Simulation summary

* AgAu [I4₁/amd], starting space group Fddd: EAM (force field) volume 16.7 Å³/atom
* rock-salt CaO [Fm-3m]: rigid-ion Morse (force field) longitudinal speed of sound in a polycrystal 7.797 km/s, transverse speed of sound in a polycrystal 4.389 km/s, elastic Debye temperature 609.0 K; vs observed: longitudinal speed of sound = 8.15 km/s (rock salt, polycrystal), transverse speed of sound = 4.932 km/s (rock salt, 298 K, Hill average of single-crystal constants, ultrasonic pulse), Debye temperature = 674.9 K (rock salt, single crystal, 298 K, from elastic constants, Hill average from single-crystal constants)
* LiTiTe2 [P-3m1]: r2SCAN lowest optical phonon at the zone centre (negative if imaginary) 99.41 cm⁻¹
* NdCsTe₂ [R3̄m], electrons as charge carriers: HSE06 highest power factor over relaxation time (300 K) 12 ×10¹⁰ W/(m K² s), highest power factor over relaxation time (600 K) 33 ×10¹⁰ W/(m K² s), highest power factor over relaxation time (900 K) 58 ×10¹⁰ W/(m K² s)
* CuRu₄Ti₅ [P4/mmm]: r2SCAN (remark: metallic, and in good metals electrons carry most of the heat) bulk over shear modulus 2.14, longitudinal sound speed 6.40 km/s, transverse sound speed 3.44 km/s, mean sound speed 3.84 km/s, Debye temperature 470 K, minimum lattice thermal conductivity 1.2 W/(m K)
* SnBaF₆ [R3̄], missing F atom, Δμ at the growth limit of lowest defect ΔH_f: r2SCAN with HSE06 band edges formation energy with Fermi level at valence band top (charge +1) -3.84 eV, formation energy with Fermi level at valence band top (charge 0) 1.46 eV, formation energy with Fermi level at valence band top (charge -1) 7.17 eV
* UO₆Se [P2₁/c]: r2SCAN mean Bader basin volume (U) 14.5 Å³, mean Bader basin volume (Se) 8.1 Å³, mean Bader basin volume (O) 16.6 Å³
* Ta₇K₃O₁₉ [P6₃/m]: r2SCAN+rVV10 net magnetic moment 0.00 μB/atom
* Si₃B₂₂C₄ [P1]: r2SCAN bulk modulus 216 GPa
* monoclinic ZrO₂, Cl replacing O paired with an interstitial H atom: r2SCAN transition level above valence band (+4/+2) -0.34 eV, transition level above valence band (+2/0) 3.04 eV, transition level above valence band (0/-1) 4.11 eV
* C₄H₄O₄Br₂ [C2/c]: r2SCAN+rVV10 hole mass (at 3° from a) 2.0 m_e, hole mass (at 3° from the normal to the ab plane) 6.4 m_e, hole mass (along b) 15 m_e
* AuIrS₂O₈ [C2/m]: r2SCAN energy above hull 68 meV/atom, cohesive energy 4.20 eV/atom, density 5.71 g/cm³, formation energy with spin-orbit coupling -0.939 eV/atom
* MgPtCuSn [F-43m]: r2SCAN formation energy -0.39 eV/atom
* half-Heusler HoNiSb(110) covered by cubic HfO₂(110): r2SCAN+rVV10 with HSE06 band edges (remark: 4f levels left out) valence offset (film less substrate) -4.22 eV, conduction offset (film less substrate) 0.797 eV
* CrB₄ [Immm], [100] axis strained uniaxially by -1.6%: HSE06 lowest optical phonon at the zone centre (negative if imaginary) 392.6 cm⁻¹
* Hf5Al2N3 [R-3m]: r2SCAN density of states within about 0.2 eV of the Fermi level 0.316 states/eV per atom
* InPd₃ [Pmmn]: r2SCAN formation energy -0.50 eV/atom; vs observed: InPd3 (I4/mmm): formation enthalpy = -212.6 kJ/mol, or -0.5509 eV/atom (powder, 320 K, liquid-tin solution calorimetry)
* monoclinic HfO₂, C replacing O paired with N replacing O: HSE06 (remark: a level of C_O–N_O may be missing) metastable transition level above valence band (-1/-2) 4.07 eV, metastable transition level below conduction band (-1/-2) 1.61 eV, metastable transition level above valence band (-2/-3) 3.29 eV, metastable transition level below conduction band (-2/-3) 2.39 eV
* Rh₂LaO₆ [P3̄1m]: HSE06 largest spin moment on one atom 0.787 μB
* BaCu2(AsO4)2 [P21/c]: r2SCAN field gradient Vzz (Ba) 12.2 ×10²¹ V/m², field gradient's asymmetry (Ba) 0.44, quadrupole coupling size (Ba) 69.5 MHz, highest NQR line (Ba) 35.8 MHz, field gradient Vzz (Cu) -14.4 ×10²¹ V/m², field gradient's asymmetry (Cu) 0.92
* BiCa₂At [R3̄m]: r2SCAN shifted to the HSE06 gap+SOC refractive index at long wavelengths 2.82, electronic permittivity 7.95, refractive index at 589 nm 3.34, birefringence at long wavelengths 0.047, birefringence at 589 nm 0.031, onset of direct absorption at 1 per μm 1.13 eV
* Sn₂TaTi₃ [P3̄m1]: r2SCAN formation energy -0.33 eV/atom
* Sr2Mg4InSn3 [P-4m2]: r2SCAN volume 27.8 Å³/atom
* ZnErRbTe₃ [Cmcm]: r2SCAN+rVV10 mean phonon frequency (Rb) 68 cm-1, mean phonon frequency (Er) 91 cm-1, mean phonon frequency (Zn) 130 cm-1, mean phonon frequency (Te) 101 cm-1
* TiNa₂TeSe₂ [C2/m]: HSE06 theoretical band gap 1.05 eV
* γ′-Cu₃Al(100) on a trigonal La₂O₃(0001) substrate: r2SCAN+rVV10 shortest distance across 1.83 Å, interface dipole 1.81 eV
* Sc3Pd3Ge2Si [P-62m]: r2SCAN reflectance (450 nm) 42 %, reflectance (550 nm) 44 %, reflectance (633 nm) 49 %, reflectance (650 nm) 48 %
* Pt₄CaSi₂(201) surface [P4₂/mnm]: r2SCAN work function 4.31 eV
* ZnMnSi4O10 [P4/ncc]: r2SCAN+U shifted to the HSE06 gap onset of direct absorption at 1 per μm 5.66 eV, theoretical onset above band gap 1.39 eV, onset of direct absorption at 10 per μm 7.30 eV, direct absorption at 589 nm 0.00 per μm, efficiency of an ideal solar cell 0.5 μm thick by direct absorption 0.0 %
* Pt₂SeS [P4̄m2], hole transport: r2SCAN+SOC (remark: The undoped crystal's own electrons and holes change the coefficient by 10 μV/K or more up to 10¹⁹ per cm³ at 600 K and up to 10²⁰ at 900 K, and the second set's often at heavier doping and lower temperature too. Those values hang on the gap, and on giving electrons and holes the same relaxation time. r2SCAN usually makes a gap too narrow. HSE06 gives these bands a gap of 1.38 eV) Seebeck coefficient at 600 K (doping 1e+18 per cm³) 224 μV/K, Seebeck coefficient at 600 K (doping 1e+19 per cm³) 495 μV/K, Seebeck coefficient at 600 K (doping 1e+20 per cm³) 330 μV/K, Seebeck coefficient at 600 K (doping 1e+21 per cm³) 168 μV/K
* orthorhombic GeSe(100) covered by hexagonal WSe₂(0001): r2SCAN+rVV10 with HSE06 band edges valence offset (film less substrate) -0.31 eV, conduction offset (film less substrate) -0.23 eV
* SrRh2(P2O7)2 [P-1]: r2SCAN elastic constant (C44) 77.8 GPa, elastic constant (C55) 71.9 GPa, elastic constant (C66) 35.4 GPa, elastic constant (C14) 4.5 GPa, elastic constant (C15) 10.8 GPa, elastic constant (C16) -24.5 GPa